DFT results

According to HSE06, K2U3Te4O18 (P-1) has a calculated direct band gap of 3.72 eV, a calculated fundamental gap including spin–orbit effects of 3.39 eV and a calculated Eg^dir (with SOC) of 3.52 eV. According to HSE06, C10H11N3O2S (Cc, No. 9) has a calculated direct band gap of 4.23 eV and a calculated fundamental gap including spin–orbit effects of 4.22 eV. At the HSE06 level, LiCl·H2O (Cmcm, No. 63) shows a calculated direct band gap of 6.95 eV and a calculated fundamental gap including spin–orbit effects of 6.92 eV. According to HSE06, RaGa2O4 (P6322, No. 182) has a calculated direct band gap of 4.58 eV, a calculated fundamental gap including spin–orbit effects of 4.53 eV and a calculated Eg^dir (with SOC) of 4.53 eV. According to r2SCAN, K3Cd2ZnF9 (P-3m1) has a calculated direct band gap of 4.32 eV. At the r²SCAN+rVV10 level, CeOBr2 (P21/m, No. 11) shows a calculated direct band gap of 1.35 eV. At the HSE06 level, Na3BiO3 (I-43m, No. 217) shows a calculated direct band gap of 4.18 eV, a calculated fundamental gap including spin–orbit effects of 3.95 eV and a calculated Eg^dir (with SOC) of 4.00 eV. At the HSE06 level, Y5V2O12 (C2/m, No. 12) shows a calculated direct band gap of 1.91 eV. According to HSE06, doubly ordered perovskite NaHoNiWO6 (remark: 4f levels left out) has a calculated direct band gap of 4.38 eV and a calculated fundamental gap including spin–orbit effects of 4.20 eV. According to HSE06, TlBi(SO4)2 (R-3, No. 148) has a calculated direct band gap of 5.57 eV, a calculated fundamental gap including spin–orbit effects of 4.35 eV and a calculated Eg^dir (with SOC) of 4.35 eV. According to HSE06, Ca7VN6 (Pbcn, No. 60) has a calculated direct band gap of 0.76 eV. At the HSE06 level, Sr2YMn2AlO7 (Ima2, No. 46) shows a calculated direct band gap of 2.63 eV. Measurements on FeSi4P4 (P1) find a smallest direct gap of 1.29 eV (powder, diffuse reflectance). At the HSE06 level, FeSi4P4 (P1, No. 1) shows a calculated direct band gap of 2.08 eV. In experiments on Ta2O5 (Amm2), the band gap is 4.0 eV (powder, diffuse reflectance). In experiments on Ta2O5 (orthorhombic), the density is 8.02 g/cm³ (theoretical density). At the HSE06 level, Ta2O5 (C2/m) shows a calculated direct band gap of 4.70 eV, a crystal density of 7.61 g/cm³ and a decomposition energy (negative if stable) of -114 meV atom⁻¹. At the r2SCAN level, SrZnAl2S5 (I4/mcm, No. 140) shows a calculated direct band gap of 1.75 eV. According to HSE06, NaZn2F5 (Cmcm, No. 63) has a calculated direct band gap of 6.47 eV.